r2SCAN meta-GGA gives the 193Ir Mössbauer spectrum of Ni15IrZn4 (P4/mmm) a chemical isomer shift of Ir relative to iridium metal of 0.85 mm/s.
r2SCAN+rVV10 predicts that Ge₂As₂Te₅(0001)/Ag₂BaGeS₄(100) has an interfacial work of separation of 0.29 J/m^2, a shortest distance across the interface of 3.41 angstrom and an interface dipole of -0.15 eV.
r2SCAN+SOC gives a gold atom occupying a tin lattice site (AuSn) in hexagonal Ti₃Sn (1 of 6 replaced) a substitution energy of 0.26 eV.
HSE06 hybrid DFT predicts that monoclinic ordered Rb₀.₅K₀.₅AsF₄ (No. 5) has a calculated band gap of 6.22 eV.
r2SCAN meta-GGA gives orthorhombic Pt₁₄CuGe (No. 65) a Fermi-level DOS projected onto Pt 5d orbitals (per eV per Pt atom) of 0.86, a Fermi-level DOS projected onto Cu 3d orbitals (per eV per Cu atom) of 0.35, a Fermi-level DOS projected onto Ge 4s orbitals (per eV per Ge atom) of 0.093 and a Fermi-level DOS projected onto Ge 4p orbitals (per eV per Ge atom) of 0.17.
r2SCAN meta-GGA gives Zr3Au2Al4 (C2/m) a bulk modulus B of 129 GPa.
r2SCAN shifted to the HSE06 gap predicts that monoclinic K₃Ca(PO₄)₂ (No. 12) has a long-wavelength index of refraction of 1.91, a high-frequency relative permittivity of 3.64, a double refraction at long wavelengths of 0.794, a double refraction for 589 nm light of 1.045, a threshold energy for direct absorption of 1 per micrometer of 1.61 eV and a calculated E_onset − Eg of 0.03 eV.
r2SCAN+rVV10 gives monoclinic BaAgScTe₃ (No. 11) (remark: without LO-TO splitting) a top zone-centre optical mode of 226 cm^-1.
r2SCAN+rVV10 predicts that triclinic C₁₉H₁₄N₂O₂ (No. 2) has a nearest-neighbour C–H distance of 1.08 angstrom, a nearest-neighbour C–O distance of 1.23 angstrom, a nearest-neighbour C–N distance of 1.29 angstrom and a shortest C–C distance of 1.33 angstrom.
HSE06 hybrid DFT gives triclinic SrMg₂(AsO₄)₂ (No. 2) a high-frequency relative permittivity of 2.80, a refractive index n of 1.67, a birefringence of 0.030, a below-bandgap Fresnel reflectance of 0.064 and an αe of 15.0 Å³ per formula unit.
r2SCAN meta-GGA gives orthorhombic Pt₂B (No. 58) a calculated band gap of 0.00 eV.
r2SCAN+rVV10 gives monoclinic CmI₂Br (No. 12) an energy above the convex hull of 34 meV/atom, a cohesive energy of 3.81 eV atom⁻¹, a density of 5.71 g/cc, a M_tot of 0.00 μB per formula unit and a formation enthalpy with spin-orbit coupling of -1.646 eV atom⁻¹.
r2SCAN meta-GGA predicts that a (0001)-oriented corundum-type Mg₄Ta₂O₉ surface (atoms: as cut) has a surface semi-local DFT ionization potential (IP) of 2.69 eV and a surface electron affinity at the semilocal level of -2.16 eV.
As measured, TiS2 (C2/m) has a volume of 39.12 Å³/atom (diffraction). optB86b-vdW predicts that rhombohedral TiS₂ (No. 166) has a V/N of 20.6 Å³ per atom.
r2SCAN+rVV10 gives CsKAuSb (P21/m) a B/G of 2.42, a longitudinal sound velocity of 2.35 km/s, a transverse acoustic velocity of 1.21 km/s, an average sound velocity of 1.36 km/s, a Debye temperature θD of 121 K and a minimum lattice contribution to the thermal conductivity of 0.24 W m-1 K-1.
r2SCAN meta-GGA gives monoclinic FePd₃Au (No. 15) a total magnetic moment per atom of 0.82 Bohr magnetons per atom.